Compound & Space group & Case & Functional & Result & experiment \\
\hline
Al4 O8 Si1 & C2/m & temp. 600 K & DFT-r2SCAN & median mean free path (MFP) of heat-conducting phonons 16 nm; v_median of heat-carrying phonons 5.1 km s⁻¹; median relaxation time of heat-carrying phonons 3.0 ps & - \\
Co3 Fe2 Ni1 & Cmmm & - & r²SCAN + spin-orbit coupling & spin magnetisation 2.07 T & - \\
Si2 Ta1 Ti1 & Amm2 & using the ZrTiSi₂ cell parameters & DFT-r2SCAN & λep 0.663; electron mean free path λ (300 K) 3.597 nm & - \\
Ga1 La3 Ni1 S7 & P6₃ & temp. 600 K & DFT-r2SCAN & phonon frequency below which 50% of the heat is carried 34 1/cm; phonon frequency below which 90% of the heat is carried 81 1/cm & - \\
C₁₄H₁₂O₃ & P1̄ & - & r²SCAN+rVV10 & V/N 9.2 Å3/atom & - \\
Hf1 Pd5 & Cmmm & using the TiPd₅ cell parameters & DFT-HSE06 & lowest ω_opt(Γ) (< 0 if imaginary) 118.9 1/cm & - \\
F2 O1 Se1 Tb2 & P6₃/m & - & DFT-r2SCAN & hole eff. mass (ab plane) 18 m_0; mh* along c 0.52 m_0 & - \\
F6 Mg1 Pb1 & Fm3̄m & - & DFT-r2SCAN & V/N 16.5 Å3/atom & F6 Mg1 Pb1 (R-3): volume 13.88 Å³/atom (diffraction) \\
K1 O8 Sb1 V2 & C2/m & - & DFT-HSE06 & computed band-gap energy 4.34 eV & - \\
Ga1 La12 Ni6 & Im3̄ & - & DFT-r2SCAN & number of electrons per f.u. not assigned to any atom 0.47 & - \\
Ga1 Mn1 Ni4 & C2/m & - & DFT-r2SCAN & plasma energy ħω_p 3.56 eV; rms band velocity at the Fermi level 2.96 ×10⁵ m/s; λ × ρ0 12.4 ×10⁻¹⁶ Ω m²; smallest intraband plasma frequency 2.59 eV; max. plasma freq. 4.13 eV; product of resistivity and electron mean free path along the most favourable axis 9.39 ×10⁻¹⁶ Ω m² & - \\
Au1 Ca2 Ga3 & Cm & - & DFT-r2SCAN & lowest ω_opt(Γ) (< 0 if imaginary) 63.83 1/cm & - \\